{"formula": "LaCuZnGe2 (lanthanum copper zinc germanide)", "sg": "I-4m2", "xc": "DFT-r2SCAN", "real part of the dielectric constant at a wavelength of 633 nm": 4.2, "imaginary permittivity ε″ at 633 nm": 21}
{"formula": "Hf2TiNi4Si4 (hafnium titanium nickel silicide)", "sg": "Immm", "case": "neutral antisite silicon on the nickel sublattice (SiNi), supercell size: 33 atoms", "xc": "DFT-r2SCAN", "average outward displacement of the defect's nearest neighbors [Å]": 0.022, "largest displacement of a host atom [Å]": 0.139}
{"formula": "intermetallic Y11Rh4In9", "sg": "Cmmm", "xc": "DFT-r2SCAN", "bulk modulus [GPa]": 72}
{"formula": "GeLa4PS2", "sg": "P2/m", "xc": "r2SCAN+rVV10", "V/N [Å³ per atom]": 27}
{"formula": "intermetallic Hf2ZrPd3", "sg": "P4/mmm", "xc": "DFT-r2SCAN", "remark": "metallic, and in good metals electrons carry most of the heat", "Pugh's ratio B/G": 4.25, "longitudinal sound velocity v_L [km s⁻¹]": 4.00, "transverse wave speed c_T [km s⁻¹]": 1.69, "v_m [km s⁻¹]": 1.92, "Debye temperature (Θ_D) [K]": 216, "κ_L,min [W m-1 K-1]": 0.59}
{"formula": "Zr3Zn3Al", "sg": "Imm2", "xc": "DFT-r2SCAN", "main component V_zz of the EFG tensor at Al [×10²¹ V/m²]": 2.13, "magnitude of e²qQ/h at the Al site [MHz]": 7.56, "highest NQR transition frequency for Al [MHz]": 2.26}
{"formula": "Cu2MnBr4 (copper manganese bromide)", "sg": "I-42m", "xc": "r2SCAN+U+rVV10", "energy above hull (E_hull) [meV per atom]": 64, "ρ_calc [g cm⁻³]": 4.71}
{"formula": "intermetallic Hf2Pd", "sg": "Fd-3m", "xc": "DFT-r2SCAN", "absorption cross section per unit volume of a small sphere in water from 400 to 700 nm [μm²/μm³]": 14, "absorption cross section per unit volume of a small sphere in water from 700 to 1350 nm [μm²/μm³]": 5.7}
{"formula": "HIrSSe", "sg": "P3m1", "xc": "r2SCAN+rVV10", "valence-band separation E_v1 − E_v2 [eV]": 0.28}
{"formula": "Ba5P4 (barium phosphide)", "sg": "Pnma", "case": "(010)-oriented surface, terminated by P over 2 Ba", "xc": "r2SCAN+rVV10", "surface energy [J m⁻²]": 0.8}
{"formula": "LiVO2 (lithium vanadium oxide)", "sg": "C2/m", "case": "calculated at 600 K", "xc": "r2SCAN+U", "third- to second-order force ratio F_3/F_2 in percent at classical thermal displacements": 23, "100 × τ_4ph⁻¹/τ_total⁻¹ for heat-carrying modes": 17, "percentage contribution of tunneling to thermal conductivity": 11}
{"formula": "ilmenite-type LiNbO3", "case": "cobalt incorporated on the lithium sublattice (CoLi), dopant: Co, 25%", "xc": "DFT-HSE06", "remark": "doubtful", "calculated largest spacing between adjacent energy levels near the Fermi level [eV]": 1.459, "observed": "undoped LiNbO3 (R3c): band gap = 4.09 eV (UV absorption edge)"}
{"formula": "intermetallic TaV2Ga", "sg": "P4/mmm", "xc": "DFT-r2SCAN", "interband part of Im ε(ω) at a photon energy of 3 eV": 21, "interband part of Im ε(ω) at a photon energy of 5 eV": 10}
{"formula": "orthorhombic CuLa2O4", "xc": "r2SCAN+U", "energy above hull (E_hull) [meV per atom]": 22, "ρ_calc [g cm⁻³]": 7.03, "observed": "density = 7.03 g/cm³ (single crystal, annealed in N2)"}
{"formula": "CLaN2O2Y", "sg": "P3m1", "xc": "SevenNet-l3i5 (machine-learned potential)", "remark": "without LO-TO splitting", "top zone-centre optical mode [cm⁻¹]": 2170}
{"formula": "walstromite (BaCa2O9Si3)", "case": "lanthanum incorporated on the barium sublattice (LaBa)", "xc": "r2SCAN with HSE06 band edges", "remark": "further charges may be stable", "number of singly occupied orbitals in the +1 charge state": 0.00, "number of singly occupied orbitals in the 0 charge state": 1}
{"formula": "CaGaGe (calcium gallium germanide)", "sg": "P6_3/mmc", "case": "p-type carriers", "xc": "r2SCAN + SOC", "remark": "The undoped crystal's own electrons and holes change the coefficient by 10 μV/K or more up to 10²¹ per cm³ at 300 K, up to 10²¹ at 600 K and up to 10²¹ at 900 K, and the second set's often at heavier doping and lower temperature too. Those values, of which some even have their sign reversed, hang on the overlap, and on giving electrons and holes the same relaxation time. r2SCAN can close a real gap. HSE06 gives these bands no gap", "thermoelectric power at 600 K and a carrier density of 1e+18 cm⁻³ [μV K⁻¹]": -34, "thermoelectric power at 600 K and a carrier density of 1e+19 cm⁻³ [μV K⁻¹]": -34, "thermoelectric power at 600 K and a carrier density of 1e+20 cm⁻³ [μV K⁻¹]": -33, "thermoelectric power at 600 K and a carrier density of 1e+21 cm⁻³ [μV K⁻¹]": -23}
{"formula": "MgHgTe2 (magnesium mercury telluride)", "sg": "I-42d", "xc": "r2SCAN+rVV10 and r2SCAN", "centre wavenumber of the strongest Raman band [cm⁻¹]": 54, "percentage of the total Raman spectral area in the strongest line": 59, "scattering efficiency of the most intense Raman band [×10⁻⁹ per cm per sr]": 1900, "summed Raman efficiency ΣS_i (all peaks) [×10⁻⁹ per cm per sr]": 3200, "average high-frequency dielectric constant ε_∞": 7.62}
{"formula": "K3Na3PbCl8 (potassium sodium lead chloride)", "sg": "R-3m", "xc": "r2SCAN+rVV10 shifted to the HSE06 gap", "n(0)": 1.67, "ε_inf": 2.79, "n(589 nm)": 1.70, "optical birefringence (λ → ∞)": 0.007, "birefringence at 589 nm": 0.008, "ν_d": 32}
{"formula": "intermetallic Cu2AuAl", "sg": "I-4m2", "xc": "DFT-r2SCAN", "bulk modulus [GPa]": 155}
{"formula": "FeSnSe3", "sg": "C222", "xc": "r2SCAN+rVV10", "highest magnetic moment on any atom [μ_B]": 3.23, "μ_0M_s [T]": 0.00, "magnetic energy difference ΔE = E_other − E_FM (lowest-energy other order) [meV per magnetic atom]": -196}
{"formula": "AsBiCuO5", "sg": "P-1", "xc": "DFT-r2SCAN", "electron density-of-states effective mass [m₀]": 7.8, "effective DOS N_c (T = 300 K) [per cm³]": 5.5e+20, "E(next same-spin CB) − E(lowest CB) [eV]": 0.01, "m_h* [m₀]": 16, "density of states effective mass of holes [m₀]": 10, "300 K effective density of valence-band states N_V [per cm³]": 8.4e+20}
{"formula": "TaCuSi (tantalum copper silicide)", "sg": "P4/nmm", "xc": "DFT-r2SCAN", "net spin moment [μB/atom]": 0.0}
{"formula": "18H-CSi", "sg": "P3m1", "xc": "DFT-r2SCAN", "remark": "signs depend on the cell's orientation", "linear electrooptic coefficient r51 (ionic term) [pm/V]": -0.25, "linear electrooptic coefficient r13 (ionic term) [pm/V]": -0.28, "linear electrooptic coefficient r33 (ionic term) [pm/V]": 0.71, "linear electrooptic coefficient r22 (ionic term) [pm/V]": 0.00}
{"formula": "Zr3ZnN", "sg": "Cmcm", "case": "neutral N vacancy, N-rich", "xc": "DFT-r2SCAN", "ΔE_f [eV]": 5.0}
{"formula": "InZr3F15", "sg": "R-3c", "xc": "DFT-r2SCAN", "incompressibility K [GPa]": 98.1}
{"formula": "ScTaSbO6", "sg": "P42nm", "case": "121Sb Mössbauer spectrum", "xc": "DFT-r2SCAN", "Sb isomer shift δ (vs. InSb) [mm/s]": -0.86, "Sb quadrupole coupling constant [mm/s]": -1.49, "main component V_zz of the EFG tensor at Sb [×10²¹ V/m²]": 3.40, "quadrupole asymmetry parameter for antimony": 0.44}
{"formula": "Al5P4As", "sg": "I-4m2", "case": "at 4 GPa", "xc": "DFT-PBEsol", "lowest ω_opt(Γ) (< 0 if imaginary) [cm⁻¹]": 79.71, "average lattice thermal conductivity at room temperature [W m-1 K-1]": 36.89, "κ_ph(300 K) perpendicular to the c axis [W m-1 K-1]": 42.58, "Tr(κ_L)/3 at room temperature with zero isotopic mass variance [W m-1 K-1]": 36.89}
{"formula": "CsF6SiTl", "sg": "P312", "xc": "DFT-r2SCAN", "average Bader charge of Cs [e]": 0.95, "average Bader charge of Tl [e]": 0.90, "average Bader charge of Si [e]": 3.41, "average Bader charge of F [e]": -0.88}
{"formula": "GeO7Sb2", "sg": "Pnma", "xc": "r2SCAN+rVV10", "net spin moment [μB/atom]": 0.0}
{"formula": "monolayer Bi2Te3 on Pt(100)", "xc": "r2SCAN+rVV10", "remark": "the sheet didn't stay whole", "unrelaxed interfacial cleavage energy [J m⁻²]": 2.59, "out-of-plane spacing between the 2D layer and the electrode [Å]": 2.08, "contact work function [eV]": 5.81, "vacuum level (VL) shift due to the added sheet [eV]": -1.16}
{"formula": "intermetallic Ti3Cu5", "sg": "P4/mmm", "xc": "DFT-r2SCAN", "V/N [Å³ per atom]": 14}